First-principles data

Q: What does r²SCAN give for orthorhombic SnPdGd (space group Pnma, orthorhombic)?
A: The nearest-neighbour bond length d(Pd–Sn) is 2.70 Å and the nearest-neighbour bond length d(Gd–Pd) is 3.11 Å.

Q: What does rVV10+U give for orthorhombic PdO2F (space group C2221, orthorhombic) (on the lattice of NiO2F)?
A: The electronic density of states near the Fermi level (within about 0.2 eV) is 0.391 states/eV per atom.

Task: estimate the r²SCAN result for tetragonal BeZn3O4 (space group I-42m, tetragonal).
Answer: B_0 164 GPa

Q: What does r²SCAN give for trigonal PdAs2O6 (palladium metaarsenate) (space group P-31m, trigonal)?
A: The shear modulus is 86.0 GPa, the modulus of elasticity is 220 GPa, the Poisson's ratio is 0.28, the ρ_calc is 6.15 g/cc, the bulk modulus is 154 GPa and the universal anisotropy is 0.69.

Q: What does GGA-PBEsol give for Re3Si (space group Pm-3n)?
A: The heat of formation is 0.22 eV per atom.
Measurements on Re3Si (phase not stated) find a formation enthalpy of -51.7 kJ/mol (298 K).

Task: estimate the r²SCAN result for rock-salt magnesium oxide (+1% uniaxial strain along [111]).
Answer: cell volume per atom 9.3 Å³/atom
Experimentally, unstrained MgO (Fm-3m) has a volume of 9.35 Å³/atom (300 K, diffraction).

Q: What does HSE06 give for monoclinic NpNaN2 (space group C2/m, monoclinic)?
A: The calculated min. direct gap is 2.95 eV.

Task: estimate the r²SCAN result for monoclinic Hg2P3Cl (space group C2/c, monoclinic).
Answer: static dielectric constant κ 18.6

Q: What does r²SCAN+rVV10 give for BaSr4O5 (space group C2/m)?
A: The net spin moment is 0.00 μB per atom.

Task: estimate the r²SCAN+rVV10 result for Zr26.5Zn10.3O63.2 glass (remark: a learned potential made the glass).
Answer: harmonic heat capacity at 500 K 0.548 J/g·K and harmonic heat capacity at 600 K 0.565 J/g·K

Q: What does r²SCAN+rVV10 give for monoclinic C12H15ClO3S (space group C2, monoclinic)?
A: The electron density-of-states effective mass is 2.6 m0, the 300 K effective density of conduction-band states N_C is 1.1e+20 per cm³, the energy separation to the next conduction band is 0.35 eV, the effective mass of holes is 5.8 m0, the hole density-of-states effective mass is 4.8 m0 and the effective density of states for holes at T = 300 K is 2.7e+20 per cm³.

Task: estimate the r²SCAN result for Ac2TiN3H (space group Immm).
Answer: electron density-of-states effective mass 1.3 m0, 300 K effective density of conduction-band states N_C 3.7e+19 per cm³, energy separation to the next conduction band 1.06 eV, effective mass of holes 0.63 m0, hole density-of-states effective mass 1.0 m0 and effective density of states for holes at T = 300 K 2.6e+19 per cm³

Task: estimate the r²SCAN+rVV10 result for tetragonal Na2K2TeS (space group P4mm, tetragonal).
Answer: energy separation between the two highest valence bands 0.00 eV

Q: What does r²SCAN give for Ru2WO6 (space group P21/c)?
A: The site magnetic moment (max.) is 0.40 Bohr magnetons, the saturation magnetic polarisation J_s is 0.00 T and the FM stabilisation energy against the most favourable competing order is -16 meV per magnetic atom.

Q: What does r²SCAN give for calcium ferrite-type CaAl2O4 (space group Pnma, orthorhombic)?
A: The wavenumber ν̃ of the most intense IR line is 446 cm-1, the integrated IR intensity (strongest peak) is 1102 km/mol, the total infrared intensity is 5509 km/mol and the highest polar longitudinal optical phonon frequency is 812 cm-1.

Task: estimate the r²SCAN+rVV10 result for rhombohedral CrGeSe3 (space group R-3, rhombohedral) (at 300 K).
Answer: κ_lat (a axis) 19 W/(m K), lattice thermal conductivity along the b axis 19 W/(m K) and lattice thermal conductivity κ_l in the c direction 2.0 W/(m K)

Task: estimate the HSE06 + spin-orbit coupling result for Ga2SbAs (space group I-42d).
Answer: ratio of a-axis electrical conductivity to relaxation time at 600 K without doping 0.00020 ×10¹⁸ per Ω m s, ratio of a-axis electrical conductivity to relaxation time at 900 K without doping 0.010 ×10¹⁸ per Ω m s, undoped electrical conductivity over relaxation time along the c axis at 600 K 0.00021 ×10¹⁸ per Ω m s and undoped electrical conductivity over relaxation time along the c axis at 900 K 0.010 ×10¹⁸ per Ω m s

Q: What does r²SCAN give for monoclinic GaAg3Sr3 (space group C2/m, monoclinic)?
A: The avg. Bader vol. (Sr) is 22.7 Å^3, the avg. Bader vol. (Ag) is 36.2 Å^3 and the avg. Bader vol. (Ga) is 25.5 Å^3.

Q: What does r²SCAN give for cubic Al2RhLi (space group Fm-3m, cubic)?
A: The heat of formation is -0.74 eV per atom.

Q: What does r²SCAN+rVV10 give for the monoclinic BaP2(10-1) surface (space group P21/c, monoclinic) (terminated by a half layer of Ba, with Ba and P beneath, from the bulk band edges)?
A: The surface ionization energy is 3.39 eV.

Task: estimate the r²SCAN result for tetragonal AlMg3Sr4 (space group P4/mmm, tetragonal).
Answer: real part of the dielectric constant at a wavelength of 633 nm -4.7 and dielectric loss factor ε″ at 633 nm wavelength 12

Q: What does r²SCAN + spin-orbit coupling give for electrons in orthorhombic Sb2Se3 (antimony selenide) (space group Fdd2, orthorhombic) (remark: The undoped crystal's own electrons and holes change the coefficient by 10 μV/K or more up to 10¹⁹ per cm³ at 600 K and up to 10²⁰ at 900 K, and the second set's often at heavier doping and lower temperature too. Those values hang on the gap, and on giving electrons and holes the same relaxation time. r2SCAN usually makes a gap too narrow. HSE06 gives these bands a gap of 0.39 eV)?
A: The peak relaxation-time-normalized power factor at 300 K is 11 ×10¹⁰ W/(m K² s), the peak relaxation-time-normalized power factor at 600 K is 35 ×10¹⁰ W/(m K² s) and the peak relaxation-time-normalized power factor at 900 K is 61 ×10¹⁰ W/(m K² s).

Q: What does r²SCAN give for trigonal RhK2N2 (space group P-3m1, trigonal)?
A: The average net Bader charge per K atom is 0.78 e, the average net Bader charge per Rh atom is -0.26 e and the average net Bader charge per N atom is -0.65 e.

Q: What does GGA-PBEsol give for tetragonal Ni3RuY4 (space group P4/mmm, tetragonal)?
A: The lowest optical-branch frequency at the BZ center (negative for an imaginary mode) is 52.75 cm-1, the 300 K lattice-scattering resistivity in the basal plane is 13.26 μΩ cm, the 300 K lattice-scattering resistivity along c is 8.679 μΩ cm, the electron-phonon coupling constant λ is 0.201 and the electron mean free path at 300 K is 11.89 nm.